{"formula": "MnPdGe", "sg": "P-62m, no. 189", "xc": "r2SCAN meta-GGA", "maximum atomic magnetic moment μ_max [μ_B]": 3.90, "J_s [T]": 0.92, "magnitude of the spin polarisation P at the Fermi energy [%]": 1, "magnetic energy difference ΔE = E_other − E_FM (lowest-energy other order) [meV per magnetic atom]": 9, "experiment": "net moment = 1.17 μB/atom (at 6 K)"}
{"formula": "ordered In0.5Al0.5N", "sg": "I-42d, no. 122", "case": "free holes", "xc": "HSE06 + spin-orbit coupling", "Seebeck coefficient at 900 K and a carrier concentration of 1e+18 cm⁻³ [uV/K]": 831, "Seebeck coefficient at 900 K and a carrier concentration of 1e+19 cm⁻³ [uV/K]": 632, "Seebeck coefficient at 900 K and a carrier concentration of 1e+20 cm⁻³ [uV/K]": 435, "Seebeck coefficient at 900 K and a carrier concentration of 1e+21 cm⁻³ [uV/K]": 247}